Simulation summary

When CsCl-type MnHg [Pm-3m] is calculated with r²SCAN, the magnetic moment is 0.00 μB per atom.

When AlBAs$_2$ [R3m] (uniaxial strain ε = -2% along [1-100]) is calculated with GGA-PBEsol, the energy relative to the unstrained cell is 3.474 meV/atom and the uniaxial stress, positive in tension is -3.065 GPa.

When PuAg$_2$LaO$_2$Se$_2$ [P4mm] is calculated with r²SCAN, the electrons per atom (filled shells, Pu 6d) is 1.3, the band centre from the valence band top (filled shells, Pu 6d) is -4.44 eV, the electrons per atom (filled shells, Pu 5f) is 5.2, the band centre from the valence band top (filled shells, Pu 5f) is -0.75 eV, the electrons per atom (filled shells, O 2p) is 4.7 and the band centre from the valence band top (filled shells, O 2p) is -4.24 eV.

When Pt$_8$Pd [I4/mmm] is calculated with r²SCAN, the formation energy is -0.01 eV per atom.

When the point defect Sn$_{Ga}$ in Ga$_4$BaO$_7$ [Pmn2$_1$] (Wyckoff site 4b, x = 0.12, y = 0.68, z = 0.5, growth conditions minimizing the defect formation energy) is calculated with r2SCAN with HSE06 band edges, the formation energy with Fermi level at valence band top (charge +1) is -2.18 eV and the formation energy with Fermi level at valence band top (charge -1) is 5.47 eV.

When CuPSe [Pnma] (temperature: 300 K) is calculated with r²SCAN (remark: metallic, and in good metals electrons carry most of the heat; the lattice part leaves out scattering by electrons, so may be too high), the lattice thermal conductivity is 6.8 W/(m K), the isotopically pure lattice thermal conductivity is 6.9 W/(m K), the lattice thermal conductivity in 100 nm grains is 4.0 W/(m K), the lattice thermal diffusivity is 3.5 mm²/s, the isochoric heat capacity is 1.96 MJ/(m³ K) and the heat capacity weighted anharmonic linewidth percent of frequency is 1.6.

When Tl$_2$Zn$_4$NbTa [P4/mmm] (SL with (m, n) = (1, 1)) is calculated with MGGAC, the theoretical band gap is 0.00 eV.

When SnBaTeO$_6$ [P312] is calculated with HSE06+D3, the theoretical band gap is 4.79 eV.

When the S$_{O}$–S$_{O}$ center in beta-Ga$_2$O$_3$ [C2/m] is calculated with HSE (remark: S_O–S_O(+4) may not be converged; the host may rearrange around S_O–S_O(+4); S_O(+4) may not be converged; the host may rearrange around S_O(+4)), the binding energy (positive if they attract) (Fermi level at the host's own trapped hole's level) is -4.40 eV.

We ran mBEEF on Rh$_{13}$Cr$_3$ [Amm2] (at 8 GPa) and found that its magnetic moment is 0.31 μB per atom.

When rock-salt AmTe is calculated with r2SCAN+rVV10, the magnetisation is 1.23 T and the spin polarisation at Fermi level is 82 %.

We ran r²SCAN on Al$_8$Pd$_3$Y$_3$ [Immm] and found that its nearest neighbours (Pd–Al) is 2.52 Å, its nearest neighbours (Y–Pd) is 3.10 Å and its nearest neighbours (Y–Al) is 3.11 Å.

We ran r2SCAN+U+rVV10 on CuRb$_3$Br$_5$ [I422] and found that its energy above hull is 9 meV/atom and its density is 3.93 g/cm³.

When Pu$_3$RhNa$_3$S$_8$ [R-3m] is calculated with r²SCAN, the mean Bader charge (Na) is 0.86 e, the mean Bader charge (Rh) is 0.65 e, the mean Bader charge (Pu) is 1.86 e and the mean Bader charge (S) is -1.10 e.

When the point defect H$_{i}$ in ordered Ga$_{0.5}$Al$_{0.5}$P [P-4m2] is calculated with DD-RSH-CAM, the transition level above valence band (+1/-1) is 1.33 eV and the transition level below conduction band (+1/-1) is 1.07 eV.

We ran HSE06 + spin-orbit coupling on In0.5625Al0.4375P/AlAs0.875P0.125 on In0.5625Al0.4375P(001) and found that its hole barrier from the first layer into the second is -0.153 eV, its theoretical first layer's gap is 2.185 eV and its theoretical second layer's gap is 1.889 eV.

When PuCeLa$_2$N$_4$ [P2/m] is calculated with r²SCAN, the volume is 16.9 Å³ per atom.

When α-GeS is calculated with r2SCAN+D4 with independent particles and HSE06's gap, at long wavelengths, the long-wave birefringence by independent particles is 0.056 and the long-wave refractive index by independent particles is 3.16. As measured, it has a refractive index of 3.267 (at 589 nm).

When P63/mmc MoSe2(0001) on P-3m1 MgAl2C2(0001) is calculated with r2SCAN+rVV10 with HSE06 band edges, the valence offset (film less substrate) is -0.75 eV and the conduction offset (film less substrate) is -1.88 eV.

We ran r²SCAN on NbSrO$_2$ [Immm] and found that its volume is 15.0 Å³ per atom.

We ran HSE on PdNa$_2$C$_2$ [P-3m1] and found that its theoretical band gap is 1.50 eV. In experiments on it, the smallest direct gap is 2.09 eV (powder, diffuse reflectance).

We ran r²SCAN on Al$_2$GaAgIr$_2$Ti$_3$ [Amm2] and found that its formation energy is -0.66 eV per atom.

We ran r2SCAN+rVV10 on ReCu$_3$Cl$_2$F$_6$ [C2/m] and found that its magnetic moment is 0.17 μB per atom.

When Hf4S2Se5Te [P3m1] is calculated with DFT-LDA (remark: doubtful: it includes the strain energy of another functional's geometry), the formation energy is -1.34 eV per atom.